Calculated properties

According to DFT (r2SCAN), Mg3MnN4 in Pmn21 (at 300 K) has a lattice thermal conductivity along the a axis within a single 100 nm grain of 14 W/mK, a phonon thermal conductivity in the b direction inside one 100 nm grain of 10 W/mK and a lattice contribution to the thermal conductivity along c within one grain of size 100 nm of 15 W/mK.

According to r²SCAN+rVV10, the (021) surface of Ag8In7TcTe8Se8 in C2 has a surface formation energy of 0.4 J/m².

At the DFT (r2SCAN) level, La3PdAg3 in Imm2, No. 44 shows a n(La 5d) per atom summed over filled states of 2.2, a lanthanum 5d band centre (filled states only, Fermi level at zero) of -1.81 eV, a n(La 4f) per atom summed over filled states of 0.1, a lanthanum 4f band centre (filled states only, Fermi level at zero) of -1.95 eV, a n(Pd 4d) per atom summed over filled states of 9.3 and a palladium 4d band centre (filled states only, Fermi level at zero) of -3.16 eV.

At the DFT (r2SCAN) level, Zn13In in Fm-3c, No. 226 shows an ε1 at 633 nm of -32 and an imaginary part of the dielectric function at 633 nm of 46.

According to DFT (r2SCAN), Y2Pd3Si2 in C2/m, No. 12 has an ε1 at 633 nm of 0.60 and an imaginary part of the dielectric function at 633 nm of 16.

According to DFT (r2SCAN), Ca3GaAsO3 in P6_3/mmc, No. 194 has an electron band mass of 0.21 m0.

According to DFT (r2SCAN), Ti4TaBi in P-1, No. 2 has a n(Ti 3d) per atom summed over filled states of 2.9, a titanium 3d band centre (filled states only, Fermi level at zero) of -1.32 eV, a n(Ta 5d) per atom summed over filled states of 4.2, a tantalum 5d band centre (filled states only, Fermi level at zero) of -1.71 eV, a n(Bi 6s) per atom summed over filled states of 1.7 and a bismuth 6s band centre (filled states only, Fermi level at zero) of -11.99 eV.

According to DFT (r2SCAN), Ag2Au9Ga in P4/mmm, No. 123 has an Ag 4d partial density of states at the Fermi level per eV per Ag atom of 0.034, an Au 5d partial density of states at the Fermi level per eV per Au atom of 0.099, a Ga 4s partial density of states at the Fermi level per eV per Ga atom of 0.16 and a Ga 4p partial density of states at the Fermi level per eV per Ga atom of 0.45.

At the PBE0 level, B on Si's site next to Mg on Si's site in alpha-quartz SiO2 in P3221 shows a trap level Et − Ev (0/−1) of 3.66 eV and a trap level Et − Ev (−1/−2) of 3.80 eV.

At the r²SCAN with HSE06 band edges level, the ScIn3/4H-SiC(0001) interface (remark: this method failed its lab check) shows a ΦBn of 1.04 eV and a ΦBp of 2.10 eV.

According to rev-vdW-DF2, cubic caesium lead chloride in Pm-3m, No. 221 has a C33 of 58.0 GPa, a C44 of 5.1 GPa and a C66 of 5.1 GPa. As measured, it has a C44 of 5.04 GPa (by ultrasound).

According to DFT (r2SCAN), Sr2CaZn2 in P4/mbm, No. 127 has a magnitude of CQ(Ca) of 0.912 MHz, a maximum calcium nuclear quadrupole resonance (NQR) frequency of 0.195 MHz, an EFG Vzz (Zn) of -1.23 ×10²¹ V/m², a quadrupole asymmetry parameter for zinc of 0.05, a magnitude of CQ(Zn) of 3.64 MHz and a maximum zinc nuclear quadrupole resonance (NQR) frequency of 1.09 MHz.